formula; space group; system; theory; remark; result; observed
Hf5ZnSb3; P6_3/mcm; -; r2SCAN+rVV10; -; "density 12.19 g/cc; formation energy ΔE_cp relative to the most competing phases -32 meV per atom; cohesive energy 5.43 eV per atom; total density of states (TDOS) at E_F 0.40 per eV per atom"; -
CdI2-type hafnium(IV) selenide; -; -; r2SCAN+rVV10; -; "interlayer sliding barrier 2.48 meV Å⁻²; interlayer sliding barrier (at the harder gap if there are two) 2.48 meV Å⁻²"; -
zinc-blende gallium(III) phosphide; -; neutral point defect Va(P), P-rich; DFT-r2SCAN; -; formation energy 4.10 eV; -
Na3Sn2Cl7; Cmc2_1; -; r2SCAN+rVV10; -; "average volume of sodium atoms by Bader partitioning 10.0 Å³; average volume of tin atoms by Bader partitioning 23.3 Å³; average volume of chlorine atoms by Bader partitioning 33.1 Å³"; -
Ta3Cr; P4/mmm; -; WC; -; calculated VBM–CBM gap 0.00 eV; -
CaLu2O4; Pnma; -; r2SCAN+rVV10; -; compression modulus 126 GPa; -
ordered Pb2CdS1.5Se1.5; C2/m; (010) surface plane, 6.2 Å thin film; DFT-PBEsol; -; electron work function 4.35 eV; -
Mg7Bi; Fm-3m; -; DFT-r2SCAN; -; "G 20.7 GPa; E 53.2 GPa; Poisson's ratio 0.29; density 3.36 g/cc; bulk modulus 41.6 GPa; universal anisotropy factor A_U 0.05"; -
SrCu5Ga7; Imm2; -; DFT-r2SCAN; -; "Drude plasma frequency 5.25 eV; √⟨v_F²⟩ 7.80 ×10⁵ m/s; interconnect figure of merit ρλ 14.9 ×10⁻¹⁶ Ω m²; lowest plasma frequency ω_p 5.08 eV; max. plasma freq. 5.45 eV; product of bulk resistivity and mean free path (ρ_0λ) along the optimal axis 13.7 ×10⁻¹⁶ Ω m²"; -
Mg3Pb3Se2Te4; P3m1; -; TASK; -; hole effective mass (harmonic mean over directions) 0.938 m₀; -
YIn(AsO4)2; I-4m2; -; DFT-r2SCAN; -; "11 component of the elastic stiffness tensor in Voigt notation 238 GPa; 12 component of the elastic stiffness tensor in Voigt notation 44.7 GPa; 13 component of the elastic stiffness tensor in Voigt notation 106 GPa; 33 component of the elastic stiffness tensor in Voigt notation 343 GPa; 44 component of the elastic stiffness tensor in Voigt notation 66.5 GPa; 66 component of the elastic stiffness tensor in Voigt notation 21.8 GPa"; -
Ti4NiZn; P4/mmm; -; DFT-r2SCAN; -; calculated VBM–CBM gap 0.00 eV; -
Ru2Zn6Ge; C2/m; 99Ru Mössbauer spectrum; DFT-r2SCAN; -; "ruthenium isomer shift referenced to metallic ruthenium -0.65 mm/s; signed quadrupole coupling constant (QCC) of Ru 0.37 mm/s; zz component of the Ru electric-field-gradient tensor in its principal axis system 4.81 ×10²¹ V/m²; EFG asymmetry (Ru) 0.91"; -
rock-salt aluminium nitride; -; (110) in-plane biaxial strain of -1%; DFT-HSE06; -; calculated minimum direct band gap 7.476 eV; AlN (F-43m): smallest direct gap 5.93 eV (film, spectroscopic ellipsometry)
MnNiRhGe; I-4m2; -; DFT-r2SCAN; -; "distance between the nearest manganese and nickel atoms 2.59 Å; distance between the nearest manganese and rhodium atoms 2.59 Å; distance between the nearest nickel and germanium atoms 2.59 Å"; -
rutile titania; -; Ga(Ti)–Ga(Ti) complex; DFT-HSE06; "sensitive to the host's soft mode; Ga_Ti–Ga_Ti can rearrange into a lower defect"; "E(0/2-) - E_VBM 0.37 eV; E_CBM - E(0/2-) 3.01 eV"; -
CaAcSnN3; Pmmn; -; DFT-r2SCAN; -; "average volume of calcium atoms by Bader partitioning 12.8 Å³; average volume of actinium atoms by Bader partitioning 21.8 Å³; average volume of tin atoms by Bader partitioning 14.5 Å³; average volume of nitrogen atoms by Bader partitioning 16.8 Å³"; -
LuBiO4; C2/c; T = 300 K; DFT-r2SCAN; -; "median phonon mean free path for heat conduction 15 nm; median velocity of the phonons responsible for heat conduction 2.4 km s⁻¹; median relaxation time of heat-carrying phonons 6.1 ps"; -
MnAl2Si; P4_2/mnm; gap: own, wavelength: 365, period: 100, width: 30, height: 150; r2SCAN, with independent particles; -; "refractive index n of the film at 365 nm 3.95; optical constant k of the film at 365 nm 2.27"; -
α-bismuth orthoniobate; -; -; strained cells' stresses (r2SCAN+rVV10); -; longitudinal elastic constant supplied to AMSET 141 GPa; -
CaAg2In; P63/mmc; -; DFT-r2SCAN; -; formation energy per atom -0.33 eV per atom; -
AgFeP2O7; P2_1/c; -; r2SCAN+U; -; "zz component of the Ag electric-field-gradient tensor in its principal axis system -7.57 ×10²¹ V/m²; EFG asymmetry (Ag) 0.25; zz component of the Fe electric-field-gradient tensor in its principal axis system 0.85 ×10²¹ V/m²; EFG asymmetry (Fe) 0.89"; -
TlIn3S5; C2/m; -; DFT-r2SCAN; -; 46 component of the elastic stiffness tensor in Voigt notation -3.9 GPa; -
Ag13Si10Te67Se10 glass; -; -; r2SCAN+rVV10; a learned potential made the glass; "density 5.727 g/cc; E 23.791 GPa; average atomic coordination 3.100; average distance between bonded atoms 2.744 Å; formation energy 0.023 eV per atom"; -